{"formula": "Si7Ge", "sg": "P-43m", "xc": "DFT-PBEsol", "calculated band gap [eV]": 0.3}
{"formula": "Li₁₀Hf₂MoN₈", "sg": "P2₁/m", "xc": "DFT (r2SCAN)", "V/N [A^3/atom]": 10}
{"formula": "serrabrancaite (MnPO₄·H₂O)", "xc": "PBEsol+DMFT at 600 K", "magnetic-ion share of the DMFT DOS at the gap edge where that share is smaller (0 if gapless or if a wide band sets the gap) [%]": 71, "mean persistent Mn moment (DMFT) [μ_B]": 3.9}
{"formula": "ThAlGe", "sg": "P6₃/mmc", "xc": "DFT-PBEsol", "V/N [A^3/atom]": 22}
{"formula": "zinc-blende CdTe", "sg": "F-43m", "case": "-1% uniaxial strain along [111]", "xc": "PET-OMat-S+D3(BJ) (machine-learned potential)", "V/N [A^3/atom]": 35, "experiment": "unstrained CdTe (F-43m): volume 34.01 Å³/atom (diffraction)"}
{"formula": "Rb₃Au₃Sb₂", "sg": "R-3m", "case": "temperature: 600, carriers: holes, doping: 19", "xc": "AMSET in r2SCAN with spin-orbit coupling", "S (AMSET, p = 10¹⁹ cm⁻³, T = 600 K) [μV/K]": 491}
{"formula": "lonsdaleite-type tin", "xc": "DFT (r2SCAN)", "crystallographic density Dx [g/cm^3]": 5.57, "decomposition energy (negative if stable) [meV/atom]": 17, "cohesive energy per atom [eV atom⁻¹]": 3.24, "N(EF) [per eV per atom]": 0.02, "experiment": "Sn (I41/amd): cohesive energy 301.2 kJ/mol, or 3.122 eV per atom (sublimation enthalpy at 298 K); Sn (β (white), I41/amd): density 7.31 g/cm³ (293 K)"}
{"formula": "K₃TlP₂", "sg": "Ibam", "xc": "r2SCAN+rVV10", "crystallographic density Dx [g/cm^3]": 3.01, "cohesive energy per atom [eV atom⁻¹]": 2.36}
{"formula": "Ba₃Ga₂O₅Cl₂", "sg": "I2₁3", "xc": "DFT (r2SCAN)", "formation enthalpy [eV atom⁻¹]": -2.7}
{"formula": "halite (sodium chloride)", "xc": "GW (G₀W₀@PBE)", "calculated band gap [eV]": 8.1, "experiment": "band gap 8.75 eV"}
{"formula": "NaLuCl₄", "sg": "I-42m", "xc": "r2SCAN+rVV10", "crystallographic density Dx [g/cm^3]": 3.48, "cohesive energy per atom [eV atom⁻¹]": 4.12}
{"formula": "MgHgPb", "sg": "I4mm", "xc": "DFT (r2SCAN)", "calculated band gap [eV]": 0.0}